{"formula": "double perovskite strontium yttrium niobate", "xc": "DFT (r2SCAN)", "volume [Å^3/atom]": 14.1, "measured": "volume 14.05 Å³/atom (293 K, diffraction)"}
{"formula": "orthorhombic PbAsO2F", "sg": "Cmcm", "xc": "DFT (r2SCAN)", "volume [Å^3/atom]": 15.2}
{"formula": "tetragonal In3Ag", "sg": "P4/mmm", "xc": "HSEsol+SOC", "volume [Å^3/atom]": 22.3}
{"formula": "cubic In2AgSc", "sg": "Fm-3m", "xc": "DFT (r2SCAN)", "volume [Å^3/atom]": 21.2}
{"formula": "orthorhombic Ga8Zn3Ag2", "sg": "Cmmm", "xc": "DFT (r2SCAN)", "volume [Å^3/atom]": 18.1}
{"formula": "PtCoNi4", "sg": "Pmmm", "xc": "DFT (PBEsol)", "volume [Å^3/atom]": 11.3}
{"formula": "orthorhombic Bi2Pt3", "sg": "Ibam", "xc": "DFT (r2SCAN)", "volume [Å^3/atom]": 20.8}
{"formula": "orthorhombic LuYO3", "sg": "Pnma", "xc": "DFT (PBEsol)", "volume [Å^3/atom]": 13.3}
{"formula": "rhombohedral AlRu4Zr2Sc", "sg": "R-3m", "xc": "DFT (r2SCAN)", "volume [Å^3/atom]": 16.0}
{"formula": "Ti2NiPtGe2", "sg": "P-4m2", "xc": "DFT (PBEsol)", "volume [Å^3/atom]": 16.0}
{"formula": "orthorhombic Pd5RhTi6", "sg": "Immm", "xc": "DFT (r2SCAN)", "volume [Å^3/atom]": 15.3}
{"formula": "cubic Al6Mn2YLa", "sg": "Fm-3m", "xc": "mBEEF", "volume [Å^3/atom]": 18.6}